First-principles data

[PBE] half-Heusler LiMgBi: cell volume per atom = 26.4 Å^3/atom
[r2SCAN] monoclinic NaAgF4 (C2/m): cell volume per atom = 13.5 Å^3/atom [expt.: NaAgF4 (I4/mcm): volume 13.50 Å³/atom (diffraction)]
[PBE] cubic Li3Si (Fm-3m): cell volume per atom = 14.5 Å^3/atom
[rev-vdW-DF2] TlZnCl4 (P1): cell volume per atom = 26.3 Å^3/atom
[r2SCAN+rVV10] triclinic Li4Ni3Mn3O10 (P-1): cell volume per atom = 8.6 Å^3/atom
[PBE] tetragonal NaLiBr2 (P4/mmm): cell volume per atom = 24.5 Å^3/atom
[r2SCAN+rVV10] orthorhombic Y(OH)Se·H2O (Pmm2): cell volume per atom = 11.7 Å^3/atom
[r2SCAN] Ba3Mg8Ge6 (I4/mmm): cell volume per atom = 25.0 Å^3/atom
[r2SCAN+rVV10] orthorhombic HgAu2(CN)4 (C222): cell volume per atom = 17.3 Å^3/atom
[r2SCAN+D4] triclinic BPH3F5 (P-1): cell volume per atom = 10.8 Å^3/atom
[r2SCAN+rVV10] monoclinic ZnSe2O4 (C2): cell volume per atom = 16.8 Å^3/atom
[PBEsol] indium nitride (InN), -0.5% [0001] uniaxial strain: cell volume per atom = 15.5 Å^3/atom [expt.: unstrained InN (P63mc): volume 15.39 Å³/atom (diffraction)]